Computed values

Crystal; Symmetry; Case; Method; Remark; Result; measured
cubic intermetallic Nb6MoRh; Pm-3; -; r2SCAN; -; "average QTAIM atomic volume of Nb 16.1 Å³; average QTAIM atomic volume of Mo 20.6 Å³; average QTAIM atomic volume of Rh 21.8 Å³"; -
tetragonal intermetallic Mg3ZrCd4; P4/mmm; -; r2SCAN; -; "width of the hyperbolic frequency range 0.00 eV; interband ε2 averaged over 800–2500 nm 35"; -
hexagonal intermetallic LaPtCu; P63/mmc; -; r2SCAN; -; "imaginary part of the interband dielectric function at 0.5 eV 42; imaginary part of the interband dielectric function at 0.75 eV 41; imaginary part of the interband dielectric function at 1 eV 38; imaginary part of the interband dielectric function at 1.25 eV 24; imaginary part of the interband dielectric function at 1.5 eV 13; imaginary part of the interband dielectric function at 2 eV 17"; -
Mg14ZnNiO16; P4/mmm; -; r2SCAN+U; -; "energy above the convex hull 7 meV atom⁻¹; mass density 4.02 g/cm3"; -
silver niobate/KNb0.5Ta0.5O3 interface grown on AgNbO3(001); -; -; a dielectric-dependent hybrid+SOC; this method failed a lab check: barrier for electrons; conduction band discontinuity ΔEc (positive if higher in KNb0.5Ta0.5O3) 0.222 eV; -
rhombohedral AlSiS; R-3m; electrons as charge carriers; r2SCAN+SOC; The undoped crystal's own electrons and holes change the coefficient by 10 μV/K or more up to 10¹⁸ per cm³ at 900 K, and the second set's often at heavier doping and lower temperature too. Those values hang on the gap, and on giving electrons and holes the same relaxation time. r2SCAN usually makes a gap too narrow. HSE06 gives these bands a gap of 1.47 eV; "600 K Seebeck coefficient when doped to 1e+18 carriers per cubic centimeter -635 μV/K; 600 K Seebeck coefficient when doped to 1e+19 carriers per cubic centimeter -437 μV/K; 600 K Seebeck coefficient when doped to 1e+20 carriers per cubic centimeter -242 μV/K; 600 K Seebeck coefficient when doped to 1e+21 carriers per cubic centimeter -79 μV/K"; -
C3H9Br2N; P21/c; -; r2SCAN+rVV10; -; volume per atom 11.0 Å³/atom; volume = 11.78 Å³/atom (296 K, diffraction)
orthorhombic magnesium cadmium telluride (MgCdTe2); Pmc21; -; r2SCAN; -; low-frequency dielectric constant 8.7; -
orthorhombic intermetallic LaCe2PbSn6; Cmmm; -; r2SCAN; -; "La 5d partial density of states at the Fermi level per eV per La atom 0.27; La 4f partial density of states at the Fermi level per eV per La atom 0.15; Ce 5d partial density of states at the Fermi level per eV per Ce atom 0.41; Ce 4f partial density of states at the Fermi level per eV per Ce atom 0.68; Pb 6s partial density of states at the Fermi level per eV per Pb atom 0.044; Pb 6p partial density of states at the Fermi level per eV per Pb atom 0.20"; -
Au2CuIn; Fm-3m; -; PET-MAD-S 1.6 (machine-learned potential); -; incompressibility 117 GPa; -
UNpBr6; C2/m; -; r2SCAN+rVV10; -; "U 6d PDOS per atom integrated over occupied states 1.7; U 5f PDOS per atom integrated over occupied states 3.3; occupied U 5f band center relative to the valence band maximum -0.10 eV; Np 6d PDOS per atom integrated over occupied states 1.7; Np 5f PDOS per atom integrated over occupied states 4.2; occupied Np 5f band center relative to the valence band maximum -1.20 eV"; -
tetragonal intermetallic Ta4VRu3; P4/mmm; -; r2SCAN; -; "imaginary part of the interband dielectric function at 0.5 eV 56; imaginary part of the interband dielectric function at 0.75 eV 48; imaginary part of the interband dielectric function at 1 eV 42; imaginary part of the interband dielectric function at 1.25 eV 39; imaginary part of the interband dielectric function at 1.5 eV 36; imaginary part of the interband dielectric function at 2 eV 35"; -
HgZnTe2; Cm; -; r2SCAN+rVV10; without LO-TO splitting; highest phonon wavenumber at q = 0 (without LO–TO splitting) 182 1/cm; -
K2MgF4; I4/mmm; -; r2SCAN; -; formation energy from the elements -3.40 eV per atom; -
ZrNbCSi; P-3m1; -; PBEsol; -; "softest optical mode frequency at q = 0 (negative if unstable) 96.00 1/cm; phonon contribution to the basal-plane electrical resistivity at 300 K 21.78 μΩ·cm; phonon-limited electrical resistivity ρc at 300 K 31.54 μΩ·cm; total EPC strength λ 0.399; electron mean free path (EMFP) at 300 K 7.050 nm"; -
tetragonal intermetallic Ti3Ni2Rh; P4/mmm; -; r2SCAN; -; "optical absorption per unit volume of a small spherical particle in water between 400 and 700 nm 11 μm²/μm³; optical absorption per unit volume of a small spherical particle in water between 700 and 1350 nm 6.6 μm²/μm³"; -